Simulation summary

| Crystal | Symmetry | Method | Result | measured |
|---|---|---|---|---|
| Co5AlCu | I4mm | PBEsol+DMFT | γel 73.29 mJ/(mol K²) | - |
| La2ScGaO6 | P2_1/c | r2SCAN meta-GGA | S_vib(50 K) 14 J/(mol K); S_vib(100 K) 53 J/(mol K); S_vib(200 K) 141 J/(mol K); S_vib(298 K) 214 J/(mol K); S_vib(600 K) 369 J/(mol K); S_vib(1000 K) 492 J/(mol K) | - |
| Co9InSn2 | P-3m1 | PBEsol+DMFT | γel 69.20 mJ/(mol K²) | - |
| WP2 | C2/m | PBEsol with spin–orbit coupling | dimensionless electron–phonon coupling (EPC) strength λ 0.32; share of the total EPC constant due to the three lowest-frequency phonon branches 29 %; superconducting critical temperature Tc 0.00 K; superconducting critical temperature Tc (anisotropic calculation) 0.00 K; electronic specific heat coefficient γ including electron-phonon enhancement 2.3 mJ/(K² mol of formula units); D(EF) including both spins 0.24 per eV per atom | WP2 (Cmc21): Sommerfeld coefficient = 1.5 mJ/(mol K²) (at low temperatures, by heat capacity, on single crystals) |